orthorhombic GeS in Pnma, orthorhombic, germanium-site vacancy (V_Ge), growth conditions giving the lowest defect formation energy
functional: r2SCAN+rVV10 with HSE06 band edges
formation energy with Fermi level at valence band top (charge +2): 1.86 eV
formation energy with Fermi level at valence band top (charge +1): 2.61 eV
formation energy with Fermi level at valence band top (charge 0): 1.75 eV
formation energy with Fermi level at valence band top (charge -1): 1.92 eV
formation energy with Fermi level at valence band top (charge -2): 2.17 eV

Mg2GaTaN4 in Pmn21
functional: DFT-r2SCAN
electron mass (along c): 0.94 m_e
electron mass (along a): 1.0 m_e
electron mass (along b): 3.5 m_e

TaPaTl₂O₆ in Fm-3m, cubic
functional: DFT-r2SCAN
electron density of states mass: 19 m_e
effective density of conduction states at 300 K: 2e+21 per cm³
distance to the next conduction band: 0.15 eV
hole mass: 0.55 m_e
hole density of states mass: 1.4 m_e
effective density of valence states at 300 K: 4e+19 per cm³

TiPO₄ in Pnma, orthorhombic
functional: r2SCAN+U
energy above hull: 35 meV/atom
density: 3.30 g/cm³

beta-GaNaO₂
functional: DFT-r2SCAN
volume: 13.1 Å³/atom
measured: volume = 13.12 Å³/atom (diffraction)

Pd6In2As in P-62m
functional: DFT-r2SCAN
interband ε2 (0.5 eV): 48
interband ε2 (0.75 eV): 31
interband ε2 (1 eV): 18
interband ε2 (1.25 eV): 16
interband ε2 (1.5 eV): 20
interband ε2 (2 eV): 25

eta-UO₃
functional: DFT-r2SCAN
rms displacement along one axis at 0 K (U): 0.027 Å
rms displacement along one axis at 0 K (O): 0.061 Å

La4RhAu3 in Pmm2
functional: DFT-r2SCAN
elastic constant (C44): 28.3 GPa
elastic constant (C55): 9.1 GPa
elastic constant (C66): 21.1 GPa

AlCoLa in P2₁/c, monoclinic
functional: DFT-r2SCAN
formation energy: -0.30 eV/atom

Y₃SiTe₂ in C2/c, monoclinic
functional: r2SCAN+rVV10
permittivity at 633 nm (ε1): 7.1
permittivity at 633 nm (ε2): 7.4

Fe₂YGe₂ in I4/mmm, tetragonal, (101) surface, top layer a half-occupied layer of Y, then Fe
functional: DFT-r2SCAN
work function: 2.80 eV

AgBaP₃O₉ in P2₁2₁2₁, orthorhombic, carbon incorporated on the oxygen sublattice (C_O), at (0.08, 0.4, 0.77) on Wyckoff site 4a, growth optimized to form this defect
functional: r2SCAN with HSE06 band edges
remark: further charges may be stable
formation energy with Fermi level at valence band top (charge 0): 5.33 eV
formation energy with Fermi level at valence band top (charge -2): 10.43 eV